r²SCAN+SOC predicts that an aluminum-on-zinc substitution (Al_Zn) (next to 12 Zn) in TaZn7 (Fm-3m, no. 225) (substituted fraction x = 1/28) has a substitution energy of -0.01 eV. r²SCAN gives Sr2Ca2In2N (I41/amd) a plasma frequency ωp of 2.3 eV, an rms electron speed at EF of 0.45 ×10⁶ m/s, a logarithmic moment ωln of the Eliashberg function of 10 meV, a root-mean-square phonon energy ħω_2 weighted by electron–phonon coupling of 14 meV, an electron-phonon coupling constant λ times mean square phonon energy of 51 meV² and a median phonon energy weighted by α²F(ω)/ω of 9.4 meV. r²SCAN+U+rVV10 predicts that Fe2VCl8 (C2/m, no. 12) has a magnetization M of 0.00 Bohr magnetons per atom. r²SCAN predicts that Ni3In2O8 (001) (C2/m, no. 12) (remark: may be polar) has a surface formation energy of 1.24 J/m^2. r²SCAN predicts that TaNbO5 (201) (Pnma, no. 62) has a surface formation energy of 0.58 J/m^2. isotropic Eliashberg theory in r²SCAN gives Y8C3OS4 (R-3m) a superconducting critical temperature Tc (isotropic Migdal–Eliashberg, r2SCAN, with any spin–orbit coupling correction) of 0.0 K. GGA-PBEsol predicts that Co4Ni2Al9 (R3, no. 146) has a volume per atom of 13.4 Å³ per atom. HSE predicts that MgZn2Te3 (Cmc2_1, no. 36) has a calculated minimum direct energy gap of 2.578 eV. r²SCAN gives ScZr2ZnO (P4/mmm, no. 123) (remark: metallic, and in good metals electrons carry most of the heat) a B/G ratio of 3.68, a speed of sound (longitudinal) of 5.41 km/s, a transverse elastic wave velocity vt of 2.42 km/s, a Debye-averaged speed of sound of 2.73 km/s, a Debye temperature TD of 317 K and a minimum lattice thermal conductivity κ_min of 0.87 W/(m K). r²SCAN predicts that Ni2AgGa2 (P4/mbm) has a dNN(Ni–Ga) of 2.45 Å and a dNN(Ag–Ga) of 2.67 Å. r²SCAN+rVV10 gives amorphous 91.3SiO2·8.7Al2O3 (remark: a learned potential made the glass) a density of 2.31 g/cm3. r²SCAN+U gives BiMnSbO6 (P4_2nm, no. 102) a largest spin magnetic moment in an atom-centered sphere of 3.84 μB and an energy of the lowest competing magnetic order relative to the lowest altermagnetic order of -34 meV per magnetic atom. r²SCAN shifted to the HSE06 gap gives Cs2SnW3O12 (C2, no. 5) a long-wavelength refractive index of 2.03, a high-frequency dielectric constant of 4.10, a n at 589 nm of 2.08, a zero-frequency electronic birefringence Δn(0) of 0.071, a birefringence at 589 nm of 0.078 and an Abbe value of 25. r²SCAN+rVV10 gives TlGdZnS3 (Cmcm, no. 63) an E_above_hull of 51 meV per atom, a crystal binding energy relative to isolated atoms of 4.33 eV per atom, a density of 5.92 g/cm3 and a SOC-corrected formation energy of -1.374 eV per atom. GGA-PBEsol predicts that PtNi2Si4 (R-3m, no. 166) (9 GPa) has a lowest Γ-point phonon frequency excluding acoustic modes (imaginary reported as negative) of 83.14 cm-1. r²SCAN predicts that Zr2Ti3Bi2 (C2/m, no. 12) has a Zr 4d PDOS per atom integrated over occupied states of 3.2, a Zr 4d-band center vs. EF (occupied states) of -1.59 eV, a Ti 3d PDOS per atom integrated over occupied states of 2.9, a Ti 3d-band center vs. EF (occupied states) of -1.29 eV, a Bi 6s PDOS per atom integrated over occupied states of 1.6 and a Bi 6s-band center vs. EF (occupied states) of -11.80 eV. HSE gives TiAuZnAl (Pmmm) a DOS within ~0.2 eV of EF of 0.422 states/eV per atom, a mean Fermi speed of 5.688 10⁵ m/s, a polycrystalline shear modulus in the Voigt-Reuss-Hill approximation of 61.55 GPa, an E_Hill of 159.5 GPa, a ν_VRH of 0.295 and an aggregate compressional wave velocity VP of 4.873 km/s. HSE06+SOC gives holes in niningerite (MgS) a Seebeck coefficient at room temperature and a carrier concentration of 1e+18 cm⁻³ of 623 μV/K, a Seebeck coefficient at room temperature and a carrier concentration of 1e+19 cm⁻³ of 426 μV/K, a Seebeck coefficient at room temperature and a carrier concentration of 1e+20 cm⁻³ of 240 μV/K and a Seebeck coefficient at room temperature and a carrier concentration of 1e+21 cm⁻³ of 94 μV/K. r²SCAN+rVV10 with HSE06 band edges predicts that the orthorhombic Mo2C(010)/C54 RuAl2(001) contact (remark: this method failed a lab check: a barrier's change between two metals on one substrate) has a Schottky barrier to the conduction band of 0.70 eV and a Schottky barrier to the valence band of -0.11 eV. r²SCAN+U predicts that Ca3YMn4O12 (Pm) has a μ_0M_s of 0.72 T and a spin polarization at the Fermi level of 100 %. r²SCAN predicts that NiPtS2 (P42/m) has an enthalpy of formation of -0.47 eV per atom. PET-OMat-S (machine-learned potential) gives a chlorine-on-selenium substitution (Cl_Se) in Sc4BiTe2Se (P2/m, no. 10) (substituted fraction x = 1/4) a substitution energy of 0.94 eV. r²SCAN+rVV10 gives amorphous 50.4Ta2O5·49.6BaO (remark: a learned potential made the glass; this method failed its lab check; its conductivities tend to be low) an Allen-Feldman thermal conductivity at 600 K of 0.576 W/(m K). GGA-PBEsol gives CrB-type MoB a volume per atom of 10.2 Å³ per atom. When MoB (I41/amd) is measured, the volume is 10.23 Å³/atom (diffraction).